With r²SCAN, we obtain for rock-salt niobium monocarbide (Fm-3m, No. 225) (+1.2% uniaxial strain along [110]) (remark: without LO-TO splitting) a top zone-centre optical mode of 518 cm-1. Experiment gives unstrained NbC (Fm-3m) a zone-centre TO phonon of 17 THz, or 567 cm⁻¹ (zone-centre optical mode, TO and LO not distinguished).

With PBEsol, we obtain for alpha-gallium(III) nitride (remark: without LO-TO splitting) a top zone-centre optical mode of 680 cm-1. Experimentally, GaN (P63mc) has a highest zone-centre phonon of 692 cm⁻¹ (300 K, inelastic x-ray scattering).

With PBEsol, we obtain for La2Pd2ZnSn (Pc, No. 7) (remark: without LO-TO splitting) a top zone-centre optical mode of 212 cm-1.

Calculations on monoclinic silver(I) thiocyanate with r²SCAN (remark: without LO-TO splitting) yield a top zone-centre optical mode of 2183 cm-1. As measured, it has a highest zone-centre phonon of 2150 cm⁻¹ (powder, Raman).

With PET-OMat-S (machine-learned potential), we obtain for CsCl-type LiAg (Pm-3m) (+2% biaxial strain in the (110) plane) (remark: without LO-TO splitting) a top zone-centre optical mode of 312 cm-1.

With MACE-MPA-0 (machine-learned potential), we obtain for Ti2Cd (I4/mmm, No. 139) (-0.8% biaxial strain in the (001) plane) (remark: without LO-TO splitting) a top zone-centre optical mode of 266 cm-1.

Calculations on CsAgZrSe3 (Cmcm) with r2SCAN+rVV10 (remark: without LO-TO splitting) yield a top zone-centre optical mode of 218 cm-1.

Calculations on hexagonal Na3P (P63/mmc) (+2% biaxial strain in the (0001) plane, other dimensions held) with r²SCAN (remark: without LO-TO splitting) yield a top zone-centre optical mode of 229 cm-1.

Calculations on cadmium metastannate (R32, No. 155) (-1.5% biaxial strain in the (0001) plane) with r²SCAN (remark: without LO-TO splitting) yield a top zone-centre optical mode of 656 cm-1.

Calculations on NiAs-type scandium monotelluride with PBEsol (remark: without LO-TO splitting) yield a top zone-centre optical mode of 228 cm-1.

Calculations on rock-salt ZrN (Fm-3m) (-2.25% biaxial strain in the (001) plane, other dimensions held) with PET-OMat-S (machine-learned potential) (remark: without LO-TO splitting) yield a top zone-centre optical mode of 520 cm-1.

Calculations on K2(ClF4)(HF2) (C2/m, No. 12) with HSE06 (remark: without LO-TO splitting) yield a top zone-centre optical mode of 1397 cm-1.

Calculations on antifluorite rubidium selenide (Fm-3m, No. 225) (-0.75% biaxial strain in the (001) plane) with PBEsol (remark: without LO-TO splitting) yield a top zone-centre optical mode of 104 cm-1.

With PBEsol, we obtain for beta-strontium cyanamide (remark: without LO-TO splitting) a top zone-centre optical mode of 2045 cm-1.

Calculations on TiNiSb (F-43m, No. 216) with PBEsol (remark: without LO-TO splitting) yield a top zone-centre optical mode of 227 cm-1.

Calculations on TlTaBr5Cl3 (P1, No. 1) with r2SCAN+rVV10 (remark: without LO-TO splitting) yield a top zone-centre optical mode of 361 cm-1.

With HSE06, we obtain for LiCuTa2O6 (R3, No. 146) (remark: without LO-TO splitting) a top zone-centre optical mode of 914 cm-1.

Calculations on VNb2CN2 (P-6m2) with PBEsol (remark: without LO-TO splitting) yield a top zone-centre optical mode of 695 cm-1.

With PBEsol, we obtain for GaAlP2 (P3m1) (at 8 GPa) (remark: without LO-TO splitting) a top zone-centre optical mode of 481 cm-1.

With PBEsol, we obtain for lutetium (P6_3/mmc, No. 194) (+3% biaxial strain in the (0001) plane, other dimensions held) (remark: without LO-TO splitting) a top zone-centre optical mode of 124 cm-1.

With MACE-MPA-0 (machine-learned potential), we obtain for Sn2Mg3As2O2 (I4/mmm, No. 139) (remark: without LO-TO splitting) a top zone-centre optical mode of 445 cm-1.

Calculations on Pd2ZrSi2 (I4/mmm, No. 139) with PBEsol (remark: without LO-TO splitting) yield a top zone-centre optical mode of 531 cm-1.

Calculations on Ga8S9 (P-3m1, No. 164) with r²SCAN (remark: without LO-TO splitting) yield a top zone-centre optical mode of 452 cm-1.

Calculations on AuGa2 (Fm-3m) (at 5 GPa) with PBEsol (remark: without LO-TO splitting) yield a top zone-centre optical mode of 168 cm-1.

With r²SCAN, we obtain for PtCoNiAl3 (P4mm, No. 99) (remark: without LO-TO splitting) a top zone-centre optical mode of 376 cm-1.

Calculations on rock-salt TaC (Fm-3m) with LDA (remark: without LO-TO splitting) yield a top zone-centre optical mode of 568 cm-1.

Calculations on AuCuAl2 (P2/m) with PET-OMAD-S (machine-learned potential) (remark: without LO-TO splitting) yield a top zone-centre optical mode of 359 cm-1.

Calculations on orthorhombic sodium fluoroborate with r2SCAN+rVV10 (remark: without LO-TO splitting) yield a top zone-centre optical mode of 1109 cm-1.

Calculations on AgCuSn2 (P-3m1, No. 164) with PBEsol (remark: without LO-TO splitting) yield a top zone-centre optical mode of 204 cm-1.

Calculations on frankdicksonite (barium fluoride) with PET-OMAD-S (machine-learned potential) (remark: without LO-TO splitting) yield a top zone-centre optical mode of 236 cm-1. When it is measured, the highest zone-centre phonon is 240.9 cm⁻¹ (fluorite, single crystal, 300 K, Raman spectroscopy).

Calculations on wurtzite zinc sulphide (P6_3mc, No. 186) (started as wurtzite) with PBEsol (remark: without LO-TO splitting) yield a top zone-centre optical mode of 337 cm-1. In the lab, ZnS (F-43m) shows a highest zone-centre phonon of 277.5 cm⁻¹ (16 K, Raman scattering).

With r²SCAN, we obtain for TaNbMoP3 (P3m1) (remark: without LO-TO splitting) a top zone-centre optical mode of 410 cm-1.